Crystal	Space group	Case	expt.	Method	Remark	Result
hexagonal Ga3GePtRhSc3	#174	-	-	r2SCAN	-	small-sphere absorption in water over the 400–700 nm range 13 μm²/μm³; small-sphere absorption in water over the 700–1350 nm range 4.5 μm²/μm³
B2 AuY	-	-	volume 22.54 Å³/atom (diffraction)	PBE+D3	-	average volume per atom 22.5 Å^3/atom
AgZn2BO4	I-42m	electrons	-	r2SCAN + spin-orbit coupling	The undoped crystal's own electrons and holes change the coefficient by 10 μV/K or more up to 10¹⁸ per cm³ at 900 K, and the second set's often at heavier doping and lower temperature too. Those values hang on the gap, and on giving electrons and holes the same relaxation time. r2SCAN usually makes a gap too narrow. HSE06 gives these bands a gap of 2.09 eV	thermoelectric power at 900 K and a carrier density of 1e+18 cm⁻³ -434 μV/K; thermoelectric power at 900 K and a carrier density of 1e+19 cm⁻³ -291 μV/K; thermoelectric power at 900 K and a carrier density of 1e+20 cm⁻³ -122 μV/K
monoclinic Al3Si2Y2	#12	-	-	r2SCAN	-	rms displacement of Si along the a axis at 298 K 0.073 Å; RMS atomic displacement (Si, b axis, 298 K) 0.074 Å; rms displacement of Si along c at 298 K 0.077 Å
orthorhombic AlCa2GaPd2	#72	-	-	r2SCAN	-	Pd 4d orbital occupancy per atom 9.5; E_F-referenced center of mass of the occupied Pd 4d partial DOS -3.50 eV; Ga 4s orbital occupancy per atom 1.3; E_F-referenced center of mass of the occupied Ga 4s partial DOS -6.34 eV; Ga 4p orbital occupancy per atom 2.4; E_F-referenced center of mass of the occupied Ga 4p partial DOS -3.02 eV
Os2TiAl	Fm-3m	-	-	r2SCAN, with independent particles	-	k (film, λ = 365 nm) 3.45; thin-film refractive index (n) at λ = 365 nm 4.34
monoclinic BrFHRb	#8	-	-	r2SCAN+rVV10	-	electron DOS effective mass 0.41 mₑ; electron effective density of states (Nc) at room temperature 6.5e+18 cm^-3; energy distance from the lowest conduction band to the next 1.86 eV; hole mass 3.9 mₑ; hole DOS effective mass 4.7 mₑ; effective density of states at the valence band edge at room temperature 2.5e+20 cm^-3
tetragonal GeLi	#141	-	-	r2SCAN	-	small-sphere absorption in water over the 400–700 nm range 12 μm²/μm³; small-sphere absorption in water over the 700–1350 nm range 5.6 μm²/μm³